La2Ag5Zn5 [Pmmm] was studied in DFT-r2SCAN, where its perceptual lightness L* equals 84, its a* coordinate in CIELAB color space equals 0.00, its color parameter b* equals 7 and its metric chroma C*ab equals 7.
Within r2SCAN+SOC, Ti3Mn3GeSi2 [P-62m] is found to have a Ge orbital moment for magnetization along the c axis of 0.002 μ_B and a local orbital moment on Ge for spin quantisation along the a axis of 0.001 μ_B.
Cu3Zn2Si [P6_3/mmc] was studied in DFT-r2SCAN, where its unscreened Drude plasma energy equals 6.02 eV, its smallest principal value of unscreened ħω_p equals 5.57 eV, its lowest plasmon excitation energy equals 16.26 eV, its plasmonic quality factor −ε1/ε2 at 633 nm equals 0.13, its fraction of incident sunlight absorbed by an opaque specimen equals 34 % and its visible light transmission (VLT) through a 10 nm film equals 12 %.
Within PET-OMat-S+D3(BJ) (machine-learned potential), C18H12N4 [P-1] (-1.5% biaxial strain in the (001) plane) is found to have a volume per atom of 10.4 Å³/atom. When unstrained C18H12N4 (P-1) is measured, the volume is 11.19 Å³/atom (295 K, diffraction).
Sr4Rh [Fdd2] was studied in DFT-r2SCAN, where its principal component of the electric field gradient at the rhodium site equals -1.38 ×10²¹ V/m² and its Rh quadrupolar asymmetry parameter ηQ equals 0.35.
RbPb2NpBr8 [P2/m] was studied in r2SCAN+rVV10, where its net magnetic moment μ equals 0.33 Bohr magnetons per atom.
Within r2SCAN+rVV10, cubic SrTiO3 (100)/trigonal CaMg2Sb2 (0001) is found to have an ideal work of separation (W_sep) of 1.32 J m-2, a shortest distance across the interface of 2.04 Å and an interface dipole potential step ΔV of -0.08 eV.
SrNi2P2 [I4/mmm] was studied in DFT-r2SCAN, where its relative increase in electrical resistivity with temperature at room temperature equals 0.37 % per K, its specific electrical resistance at 77 K equals 4.8 uOhm cm, its electrical resistivity ρ at room temperature of a 8 nm wire oriented along the most favourable of the three axes equals 32 uOhm cm, its current-weighted MFP at room temperature equals 3.9 nm, its transport relaxation time τtr (Drude model, 300 K) equals 6.7 fs and its Wiedemann–Franz estimate of κe at room temperature equals 24 W m⁻¹ K⁻¹.
CaPtZn [Pnma] was studied in DFT-r2SCAN, where its perceptual lightness L* equals 80, its a* coordinate in CIELAB color space equals -5, its color parameter b* equals 3 and its metric chroma C*ab equals 6.
Within r2SCAN+rVV10, AlB2 [P6/mmm] is found to have an E_form of -0.05 eV atom⁻¹. As measured, it has a formation enthalpy of -66.94 kJ/mol (298 K).
Ti4RuFe3 [I4/mmm] (-0.75% biaxial strain in the (001) plane) was studied in BLYP, where its calculated band gap equals 0.00 eV.
Within r2SCAN+rVV10, Ba2SrSnO (011) [Imma] (half a layer of O termination above 2 Ba) is found to have a surface energy of 0.82 J m-2.
Within DFT-r2SCAN, ZnSiO3 [Ibam] (remark: doubtful: the cells may differ in a second way, such as a distortion that only some of them made, so their differences needn't come from the stated change) is found to have a crystallographic density Dx of 3.364 g/cm^3. Experiment gives ZnSiO3 (amorphous) a density of 3.86 g/cm³ (glass).
Within r2SCAN+rVV10, hexagonal ZrNi3 (0001)/rhombohedral LaAlO3 (0001) (remark: this method failed a lab check: work of separation) is found to have an ideal work of separation (W_sep) of 1.60 J m-2.
Within DFT-r2SCAN, Cd4Hg2STe5 [P3m1] (+2% biaxial strain in the (0001) plane, other dimensions held) is found to have a strain energy per atom of 7.466 meV atom⁻¹ and an average in-plane normal stress (+ tensile, − compressive) of 1.716 GPa.
Within DFT-r2SCAN, MgAl5O8 (100) [F-43m] (remark: perhaps lowered by a distortion) is found to have a surface energy of 0.26 J m-2.
Ag2Te [P-3m1] was studied in DFT-HSE06, where its calculated minimum vertical gap between the valence and conduction bands equals 0.49 eV, its calculated SOC-corrected band gap equals 0.29 eV and its calculated minimum direct band gap with spin-orbit coupling equals 0.29 eV. In the lab, Ag2Te (P21/c) shows a band gap of 0.01 eV (absorption derived from THz-to-UV reflectivity).
Ta2CoRh5 [Pbam] was studied in DFT-r2SCAN, where its net magnetic moment μ equals 0.00 Bohr magnetons per atom.
Y4CoAg3 [P4/mmm] was studied in DFT-r2SCAN, where its Fermi-level DOS projected onto Y 4d orbitals (per eV per Y atom) equals 0.81, its Fermi-level DOS projected onto Co 3d orbitals (per eV per Co atom) equals 0.36 and its Fermi-level DOS projected onto Ag 4d orbitals (per eV per Ag atom) equals 0.068.
ordered CdTe0.25Se0.75 [Pmm2] was studied in r2SCAN+SOC (remark: The undoped crystal's own electrons and holes change the coefficient by 10 μV/K or more up to 10¹⁸ per cm³ at 900 K, and the second set's often at heavier doping and lower temperature too. Those values hang on the gap, and on giving electrons and holes the same relaxation time. r2SCAN usually makes a gap too narrow. HSE06 gives these bands a gap of 1.16 eV), where its σ/τ at zero doping and T = 600 K equals 0.0020 ×10¹⁸ per Ω m s and its σ/τ at zero doping and T = 900 K equals 0.044 ×10¹⁸ per Ω m s.
Mg4Pd5Au4 [I4/m] was studied in DFT-r2SCAN, where its Bader partial charge averaged over Mg sites equals 1.62 e, its Bader partial charge averaged over Pd sites equals -0.68 e and its Bader partial charge averaged over Au sites equals -0.77 e.
Within DFT-HSE06, ZrVF6 [Fm-3m] is found to have a clamped-ion dielectric permittivity ε(∞) of 2.19, an index of refraction of 1.48, a linear birefringence of 0.000, a sub-gap reflectivity R of 0.038 and an electronic contribution to the polarizability of 9.24 Å³ per formula unit.
Within r2SCAN+rVV10, Cs2PdI6 [I4/mmm] is found to have an elastic modulus c11 of 20.3 GPa, an elastic modulus c12 of 20.2 GPa, an elastic modulus c13 of 5.0 GPa, an elastic modulus c33 of 38.9 GPa, an elastic modulus c44 of 2.4 GPa and an elastic modulus c66 of 17.6 GPa.
Within DFT-r2SCAN, Ca2Ag2Al3 [C2/m] is found to have a reflectivity (450 nm) of 59 %, a reflectivity (550 nm) of 60 %, a reflectivity (633 nm) of 61 % and a reflectivity (650 nm) of 61 %.
Within SevenNet-l3i5+D3(BJ) (machine-learned potential), Li substituting for Ge in pyrite-type GeN2 [Pa-3] (1 in 8) is found to have a substitution energy of -0.41 eV.
Within r2SCAN+rVV10, Tl4SmDy3S8 [R-3m] is found to have an electron effective mass for density of states calculations of 1.3 m₀, a NC (300 K) of 3.7e+19 cm^-3, an energy difference between the first and second conduction bands of 0.02 eV, a mh* of 0.36 m₀, a hole density-of-states effective mass of 0.39 m₀ and a VB effective density of states at room temperature of 6.2e+18 cm^-3.
C9H10ClN3O5Ru [P-1] was studied in r2SCAN+rVV10, where its hull distance equals 245 meV atom⁻¹, its crystal binding energy relative to isolated atoms equals 4.86 eV atom⁻¹ and its crystallographic density Dx equals 2.02 g/cm^3.
Within r2SCAN+SOC, conduction electrons in BiOS [I4/mmm] (remark: The undoped crystal's own electrons and holes change the coefficient by 10 μV/K or more up to 10¹⁸ per cm³ at 600 K and up to 10¹⁹ at 900 K, and the second set's often at heavier doping and lower temperature too. Those values hang on the gap, and on giving electrons and holes the same relaxation time. r2SCAN usually makes a gap too narrow. HSE06 gives these bands a gap of 0.92 eV) is found to have a peak τ-scaled power factor σS²/τ at 900 K under the constraint abs(S) ≥ 100 μV K⁻¹ of 16 ×10¹⁰ W/(m K² s).
Within DFT-HSE06, PtS [F-43m] is found to have a calculated band gap of 0.00 eV. When PtS (P42/mmc) is measured, the optical gap is 0.8 eV (298 K).
Within r2SCAN+SOC, Cs2Pb2SeS2 [C2/m] is found to have a r2SCAN-calculated gap including spin-orbit effects of 1.00 eV.
SrPd3Ga5 [Cmcm] was studied in DFT-r2SCAN, where its principal component of the electric field gradient at the strontium site equals 1.43 ×10²¹ V/m², its Sr quadrupolar asymmetry parameter ηQ equals 0.73, its magnitude of e²qQ/h at the Sr site equals 10.6 MHz and its highest NQR transition frequency for Sr equals 1.69 MHz.
Within r2SCAN+rVV10 with HSE06 band edges, a tetragonal HgCdTe2 (100) [zincblende (110)]/rhombohedral Ba3As2O8 (01-12) stack is found to have a VBO (HgCdTe2 relative to Ba3As2O8) of 2.76 eV and a CBO (HgCdTe2 relative to Ba3As2O8) of -3.07 eV.